r2SCAN+U+rVV10 gives tetragonal K₂NiBr₂Cl₄ (I4/mmm, #139) a ΔE_hull of 148 meV/atom and a ρ_calc of 3.23 g cm⁻³.

In the lab, Cs2Se (phase not stated) shows a cohesive energy of 2.85 eV per atom (heats of formation) and a density of 4.39 g/cm³ (pycnometric). r2SCAN+rVV10 gives Cs2Se (Fdd2) a ΔE_hull of 78 meV/atom, an energy of cohesion of 2.66 eV/atom and a ρ_calc of 4.14 g cm⁻³.

r2SCAN predicts that NaLiPd2F6 (R3) has a ΔE_hull of 31 meV/atom, an energy of cohesion of 3.67 eV/atom and a ρ_calc of 4.67 g cm⁻³.

r2SCAN predicts that monoclinic BiRuS (P2₁/c, #14) has a ΔE_hull of 0.0 meV/atom, an energy of cohesion of 4.20 eV/atom, a ρ_calc of 9.61 g cm⁻³ and a formation energy E_f calculated with spin–orbit coupling (SOC) of -0.328 eV/atom.

r2SCAN+rVV10 predicts that orthorhombic Li₃Pb₂Cl₇ (Cmc2₁, #36) has a ΔE_hull of 69 meV/atom, an energy of cohesion of 3.41 eV/atom, a ρ_calc of 3.93 g cm⁻³ and a formation energy E_f calculated with spin–orbit coupling (SOC) of -1.674 eV/atom.

r2SCAN+U predicts that rhombohedral K₂Co(OH)₆ (R3̄, #148) has a ΔE_hull of 21 meV/atom and a ρ_calc of 2.79 g cm⁻³.

When Cu2FeSnSe4 (I-42m) is measured, the density is 5.63 g/cm³ (tetragonal, X-ray density) and the formation enthalpy is -254 kJ/mol (298.15 K, calorimetry of direct synthesis from the elements). r2SCAN gives tetragonal Cu₂FeSnSe₄ (I4̄2m, #121) a ΔE_hull of 28 meV/atom, an energy of cohesion of 3.59 eV/atom, a ρ_calc of 5.58 g cm⁻³ and a formation energy E_f calculated with spin–orbit coupling (SOC) of -0.355 eV/atom.

r2SCAN gives tetragonal CeMgPa₂O₈ (I4̄m2, #119) a ΔE_hull of 2 meV/atom, an energy of cohesion of 7.11 eV/atom, a ρ_calc of 8.30 g cm⁻³ and a formation energy E_f calculated with spin–orbit coupling (SOC) of -3.695 eV/atom.

r2SCAN+rVV10 predicts that triclinic C₁₉H₁₅BINO₂ (P1̄, #2) has a ΔE_hull of 208 meV/atom, an energy of cohesion of 5.28 eV/atom, a ρ_calc of 1.74 g cm⁻³ and a formation energy E_f calculated with spin–orbit coupling (SOC) of -0.160 eV/atom.

r2SCAN+rVV10 gives monoclinic C₄H₁₂CuN₁₀O₈ (P2₁/c, #14) a ΔE_hull of 464 meV/atom, an energy of cohesion of 4.08 eV/atom and a ρ_calc of 2.09 g cm⁻³.

r2SCAN+rVV10 gives orthorhombic SrYAgTeSe₂ (Cmcm, #63) a ΔE_hull of 77 meV/atom, an energy of cohesion of 4.51 eV/atom, a ρ_calc of 5.69 g cm⁻³ and a formation energy E_f calculated with spin–orbit coupling (SOC) of -1.611 eV/atom.

r2SCAN+U predicts that tetragonal SrAcMo₂O₈ (I4̄m2, #119) has a ΔE_hull of 76 meV/atom, a ρ_calc of 5.14 g cm⁻³ and a formation energy E_f calculated with spin–orbit coupling (SOC) of -2.694 eV/atom.